{"formula": "AuAl", "sg": "P2₁3", "xc": "DFT-PBE", "mean atomic volume [A^3/atom]": 17}
{"formula": "CdCl2-type CdBr2", "sg": "R-3m", "case": "+1.5% uniaxial strain along [11-20]", "xc": "r2SCAN+D3(BJ)", "mean atomic volume [A^3/atom]": 29}
{"formula": "ordered CdS₀.₅Te₀.₅", "sg": "R3̄m", "xc": "DFT-PBE", "mean atomic volume [A^3/atom]": 25}
{"formula": "ordered Sr₁.₅Ca₀.₅NI", "sg": "Cm", "xc": "DFT-r2SCAN", "mean atomic volume [A^3/atom]": 26}
{"formula": "Al(IO₃)₂F", "sg": "P4bm", "xc": "DFT-r2SCAN", "mean atomic volume [A^3/atom]": 15}
{"formula": "Ca₂Si", "sg": "Fm3̄m", "xc": "DFT-PBE", "mean atomic volume [A^3/atom]": 31}
{"formula": "ζ′-Au₅Sn", "observed": "volume 17.88 Å³/atom (diffraction)", "xc": "DFT-PBEsol", "mean atomic volume [A^3/atom]": 18}
{"formula": "SbBO3", "sg": "R3c", "xc": "DFT-r2SCAN", "mean atomic volume [A^3/atom]": 14}
{"formula": "CaFe₃Ti₄O₁₂", "sg": "Im3̄", "xc": "DFT-r2SCAN", "mean atomic volume [A^3/atom]": 10}
{"formula": "Ba₂TiO₄", "sg": "Fmm2", "observed": "Ba2TiO4 (P21/c): volume 17.61 Å³/atom (diffraction)", "xc": "DFT-r2SCAN", "mean atomic volume [A^3/atom]": 15}
{"formula": "NaIn(CO₃)₂", "sg": "R3̄", "xc": "DFT-HSE06", "mean atomic volume [A^3/atom]": 11}
{"formula": "L12 Pt₃Y", "sg": "Pm3̄m", "observed": "volume 16.93 Å³/atom (diffraction)", "xc": "DFT-PBEsol", "mean atomic volume [A^3/atom]": 17}
{"formula": "W2TaC3", "sg": "P-6m2", "xc": "SevenNet-0 (machine-learned potential)", "mean atomic volume [A^3/atom]": 11}
{"formula": "Ca3NSb", "sg": "Pm-3m", "case": "+2.4% uniaxial strain along [001]", "observed": "unstrained Ca3NSb (Pm-3m): volume 22.87 Å³/atom (diffraction)", "xc": "PBE+D3", "mean atomic volume [A^3/atom]": 23}
{"formula": "TiCu₂Si₂", "sg": "I4/mmm", "xc": "r2SCAN+rVV10", "mean atomic volume [A^3/atom]": 13}
{"formula": "BeZnSeTe", "sg": "R3m", "xc": "MACE-MPA-0 (machine-learned potential)", "mean atomic volume [A^3/atom]": 23}